Simulation summary

crystal	symmetry	system	functional	remark	result	lab value
GaP/Al0.75Ga0.25As0.5625P0.4375 heterojunction, strained to GaP (110)	-	-	HSE06 + spin-orbit coupling	-	conduction-band edge of the second layer above that of the first layer -0.521 eV; valence-band edge of the first layer above that of the second layer -0.048 eV; calculated band gap E_g of the first layer 2.218 eV; calculated band gap E_g of the second layer 1.649 eV	-
Bi2GeO5	No. 62	-	r2SCAN	-	energy above the convex hull 52 meV/atom; cohesion energy 4.32 eV per atom; mass density 7.89 g/cm³; formation energy per atom including spin-orbit coupling -1.367 eV per atom	-
AgAu2In2Ni	No. 115	-	LDA	-	density of states N(E) averaged over approximately E_F ± 0.2 eV 0.519 states/eV per atom	-
Ta6Fe5Rh	Immm	-	r2SCAN	-	plasma frequency 4.12 eV; rms electron group velocity at E_F 3.82 ×10⁵ m/s; ρλ 12.0 ×10⁻¹⁶ Ω m²; minimum plasma frequency 4.04 eV; maximum plasma frequency 4.19 eV; resistivity scaling figure of merit ρλ for the best axis 11.4 ×10⁻¹⁶ Ω m²	-
C2I4S2	No. 14	-	LDA	-	V/N 28 Å³/atom	-
Ge2LiN3	No. 36	p-type transport	HSE06 + spin-orbit coupling	-	Seebeck coefficient S at T = 600 K and doping concentration 1e+18 cm⁻³ 805 μV/K; Seebeck coefficient S at T = 600 K and doping concentration 1e+19 cm⁻³ 607 μV/K; Seebeck coefficient S at T = 600 K and doping concentration 1e+20 cm⁻³ 411 μV/K; Seebeck coefficient S at T = 600 K and doping concentration 1e+21 cm⁻³ 230 μV/K	-
KTiVCl6	C2/c	-	r2SCAN+U+rVV10	-	Ti quadrupolar coupling magnitude 53.6 MHz; highest ν_NQR(Ti) 11.5 MHz; electric field gradient V_zz at V 0.43 ×10²¹ V/m²; electric field gradient asymmetry η at the vanadium nucleus 0.00; V quadrupolar coupling magnitude 0.538 MHz; highest ν_NQR(V) 0.115 MHz	-
Al4As4CdSe	No. 160	-	r2SCAN	-	calculated smallest valence-to-conduction band separation at the same k-point 2.07 eV	-
orthorhombic ZnSiN2 (010)/orthorhombic Sr2Si (100) junction	-	-	r2SCAN+rVV10 with HSE06 band edges	-	valence-band edge of the film above that of the substrate -2.06 eV; conduction-band edge of the film above that of the substrate 2.03 eV	-
Bi2PtSe2Sn2	No. 12	-	r2SCAN+rVV10	-	stiffness coefficient c46 -9.8 GPa	-
wurtzite AlN	P63mc	-	LAK	without LO-TO splitting	highest Γ-point phonon frequency 752 cm-1	AlN (F-43m): highest zone-centre phonon 646 cm⁻¹ (film, infrared spectroscopic ellipsometry)
Ge9SiSn2	No. 8	Sb atom occupying a Sn lattice site (next to 4 Ge), 1 out of 4	r2SCAN	-	substitutional energy 0.6 eV	-
O4Se8Sm7V	No. 55	-	r2SCAN	-	samarium 5d occupation number per atom 1.4; mean energy of the filled samarium 5d states measured from the valence band edge -3.34 eV; vanadium 3d occupation number per atom 3.3; mean energy of the filled vanadium 3d states measured from the valence band edge -2.06 eV; oxygen 2p occupation number per atom 4.9; mean energy of the filled oxygen 2p states measured from the valence band edge -4.13 eV	-
melt-quenched amorphous 23.7La2O3-47.3ZrO2-15.3Y2O3-13.7Ta2O5 (mol%)	-	-	r2SCAN+rVV10	a learned potential made the glass; this method failed its lab check; its conductivities tend to be low	κ_AF at 100 K 0.417 W/(m K); κ_AF at 150 K 0.567 W/(m K); κ_AF at 200 K 0.673 W/(m K); κ_AF at 250 K 0.746 W/(m K); κ_AF at 400 K 0.858 W/(m K); κ_AF at 500 K 0.892 W/(m K)	-
AgSi4Zr4	No. 12	-	r2SCAN	metallic, and in good metals electrons carry most of the heat	ratio of bulk to shear moduli (K/G) 1.55; longitudinal speed of sound 6.63 km s⁻¹; transverse acoustic velocity 3.90 km s⁻¹; average speed of sound 4.33 km s⁻¹; T_D 495 K; minimum phonon thermal conductivity 1.2 W/(m K)	-
BaPtSn2	R-3m	-	r2SCAN	-	NN Pt–Sn separation 2.77 Å; NN Ba–Sn separation 3.49 Å	-
AlNb6Tc7	No. 148	-	r2SCAN	-	net magnetic moment μ 0.0 μB per atom	-
BeO4Zn3	No. 31	O vacancy, 4b site (0.22, 0.68, 0.6)	r2SCAN with HSE06 band edges	further charges may be stable	ε(2+/0) − E_v 1.89 eV; E_c − ε(2+/0) 1.59 eV	-
AuLaSiZn2	No. 44	-	WC	-	density of states N(E) averaged over approximately E_F ± 0.2 eV 0.361 states/eV per atom	-
cubic ThN (100) on a tetragonal Cu2ZnGeSe4 (001) substrate	-	-	r2SCAN+rVV10	this method failed a lab check: work of separation	work of separation 1.94 J/m^2	-
Co2FO3	No. 64	-	r2SCAN+U shifted to the HSE06 gap	-	long-wavelength refractive index 3.25; electronic part of the relative permittivity (ε_el) 10.5; 589 nm refractive index 3.97; birefringence Δn at long wavelengths 1.163; double refraction for 589 nm light 0.125; threshold energy for direct absorption of 1 per micrometer 1.53 eV	-
antiperovskite Ca3OSn	-	-4.5% uniaxial deformation along [111], cell otherwise fixed	GAM	-	wavenumber of the lowest-lying optical phonon at the Brillouin zone centre (negative if imaginary) 125.2 cm-1	-
As2La4PSe	No. 10	-	r2SCAN+rVV10	-	V/N 29 Å³/atom	-
AlHgInTe4	No. 82	-	r2SCAN	without LO-TO splitting	highest Γ-point phonon frequency 311 cm-1	-
ordered ScPt2Ga0.5Al0.5	No. 164	-	r2SCAN	-	unscreened Drude plasma energy 4.73 eV; minimum principal-axis bare plasma energy ħω_p,min 3.74 eV; ħω of the lowest plasmon 12.85 eV; α_s (opaque sample) 44 %; visible light transmittance of a 10 nm film 32 %; energy width ΔE of the hyperbolic window 0.00 eV	-
Cl3La3O6Te	No. 176	-	r2SCAN	-	lanthanum 5d occupation number per atom 1.1; mean energy of the filled lanthanum 5d states measured from the valence band edge -2.23 eV; lanthanum 4f occupation number per atom 0.2; mean energy of the filled lanthanum 4f states measured from the valence band edge -1.27 eV; tellurium 5s occupation number per atom 0.8; mean energy of the filled tellurium 5s states measured from the valence band edge -8.78 eV	-
CaMgPt4	No. 216	-	r2SCAN	-	ε′(633 nm) -6.4; imaginary relative permittivity (2nk) at 633 nm 17	-
CsCl-type AlRh	-	inner-shell 2p electrons of Al atoms, reference: aluminium, in space group 225	r2SCAN	-	binding energy below the Fermi energy 73.08 eV; BE shift 0.38 eV; initial-state BE shift -0.17 eV; final-state part of the XPS binding energy shift 0.55 eV	-
InLa2Pt3Sn4	No. 115	-	r2SCAN	-	abs. cross section per particle volume (small sphere in water, 400–700 nm) 15 μm²/μm³; abs. cross section per particle volume (small sphere in water, 700–1350 nm) 6.9 μm²/μm³	-
ordered SrSe0.25S0.75	No. 123	-	r2SCAN+rVV10	-	average frequency weighted by the Sr partial VDOS 121 cm-1; average frequency weighted by the Se partial VDOS 134 cm-1; average frequency weighted by the S partial VDOS 197 cm-1	-
Fe2Ni9Ta	No. 123	-	r2SCAN	-	stiffness coefficient c11 318 GPa; stiffness coefficient c12 173 GPa; stiffness coefficient c13 174 GPa; stiffness coefficient c33 312 GPa; stiffness coefficient c44 147 GPa; stiffness coefficient c66 139 GPa	-
KSn2Br5	I4/mcm	(101) surface, ending in half a plane of Br over Br and Sn	r2SCAN+rVV10	-	mean of the two principal surface stresses (tension positive) 0.1 N/m	-